First-principles data

[HSE] tristrontium magnesium disilicate (Sr3MgSi2O8) (space group C2/c): calculated smallest direct gap = 6.58 eV, calculated band gap in the presence of spin-orbit coupling = 6.58 eV; vs experimental value: Sr3MgSi2O8 (monoclinic P21/a, P21/c): band gap = 5.96 eV (powder, diffuse reflectance spectroscopy)
[r²SCAN+rVV10] C26H37ClO6SSi (space group P1): calculated smallest direct gap = 2.70 eV
[HSE] Ca5As3H (space group P63/mcm): calculated smallest direct gap = 1.15 eV, calculated band gap in the presence of spin-orbit coupling = 1.09 eV
[r²SCAN+U+rVV10] layered perovskite rubidium tetrafluoromanganate(II): calculated smallest direct gap = 3.93 eV, calculated band gap in the presence of spin-orbit coupling = 3.84 eV
[GW (G0W0@r²SCAN)] Sc2YN3 (space group P-3m1): calculated smallest direct gap = 1.87 eV, Z(VBM) = 0.74, QP weight at the CBM = 0.78, calculated band gap in the presence of spin-orbit coupling = 1.05 eV, calculated Eg^dir (with SOC) = 1.86 eV
[HSE06+D3] NbSnF6 (space group Cmce): calculated smallest direct gap = 3.73 eV, theoretical density = 5.02 g cm⁻³
[HSE] LiNpBr5 (space group C2/c): calculated smallest direct gap = 2.91 eV
[HSE] Ba2ZnAs2 (space group Ibam): calculated smallest direct gap = 1.36 eV, theoretical density = 5.29 g cm⁻³, decomposition energy ΔEd (compound minus competing phases) = -67 meV per atom